DFT results

| crystal | symmetry | case | expt. | functional | remark | result |
|---|---|---|---|---|---|---|
| ordered Bi2Te1.5S1.5 | R3m | (11-20) slab | - | r2SCAN+D4 | - | surface formation energy 0.55 J m-2 |
| Ag3 Cl1 F5 | C2/m | - | - | DFT-HSE06 | - | theoretical bandgap energy 0.77 eV |
| pyrochlore indium germanate | - | -1.2% axial strain in the [110] direction | unstrained In2Ge2O7 (C2/m): volume 12.54 Å³/atom (diffraction) | PET-OMat-S (machine-learned potential) | - | V/N 10.9 A^3/atom |
| barium cobalt oxide (Ba2CoO4) | P2_1/c | - | - | r2SCAN+U | - | bulk modulus B 65 GPa |
| glassy As45S55 | - | - | - | r2SCAN+rVV10 | a learned potential made the glass | electronic dielectric constant εel 6.45; ε_static 10.1 |
| B6 Ba2 Mg1 O12 | R-3 | missing magnesium atom, at the allowed chemical potentials that minimize its formation energy | - | r2SCAN with HSE06 band edges | - | defect formation enthalpy with the Fermi energy at midgap 1.98 eV |
| barium arsenide (Ba2As) | I4_1/amd | - | - | DFT-r2SCAN | the magnetic order is undecided | highest magnetic moment on any atom 0.06 Bohr magnetons; magnetization 0.06 T; abs((N_↑ − N_↓)/(N_↑ + N_↓)) at EF 45 % |
| barium zirconium antimonide (BaZrSb2) | R-3m | - | - | r2SCAN+rVV10 | - | barium electric field gradient (Vzz) -3.04 ×10²¹ V/m²; ηQ(Ba) 0.00; magnitude of CQ(Ba) 17.3 MHz; highest nuclear quadrupole resonance frequency of barium 8.67 MHz; zirconium electric field gradient (Vzz) -2.35 ×10²¹ V/m²; ηQ(Zr) 0.00 |
| InSiS3 | P-31m | - | - | r2SCAN + SOC | - | Seebeck tensor component Saa at 900 K without doping -692 μV K⁻¹; undoped c-axis Seebeck coefficient at 900 K -421 μV K⁻¹ |
| ordered Ga0.3Al0.7 | C2/m | - | - | DFT-r2SCAN | - | g(EF) 0.36 per eV per atom |
| C3H20N4O10 | Fmm2 | pressure: 4 GPa | - | r2SCAN+D3(BJ)-ATM | doubtful | hole effective mass (harmonic mean over directions) 4.940 m_0 |
| TiMo2NiP4 | P-3m1 | - | - | DFT-r2SCAN | metallic, and in good metals electrons carry most of the heat | Pugh's ratio B/G 1.67; longitudinal sound velocity vL 7.41 km s⁻¹; shear wave velocity 4.28 km s⁻¹; vm 4.75 km s⁻¹; Debye temperature 585 K; minimum lattice thermal conductivity 1.5 W/m-K |
| silver palladium oxide (AgPd3O4) | Pm-3n | - | - | DFT-r2SCAN | - | calculated density 8.63 g/cm³; decomposition energy (negative if stable) 45 meV atom⁻¹; cohesive energy 3.77 eV/atom; total DOS at the Fermi energy 0.66 per eV per atom |
| lithium thorium sulfide (Li2ThS3) | C2/m | - | - | DFT-r2SCAN | - | formation energy relative to the convex hull 38 meV atom⁻¹; cohesive energy 4.87 eV/atom; calculated density 4.43 g/cm³; spin-orbit-corrected formation energy per atom -1.875 eV/atom |
| lead(II) oxide | Pnma | - | PbO (phase not stated): bulk modulus 23.1 GPa | r2SCAN+rVV10 | - | bulk modulus B 27 GPa |
| 413 MAX phase AlTi4N3(0001)/fcc Au(111) junction | - | - | - | r2SCAN+rVV10 | - | work per unit area to separate the interface into two free surfaces 4.66 J m-2; shortest interfacial contact distance 2.79 Å; work function of AlTi4N3 minus that of Au -0.341 eV |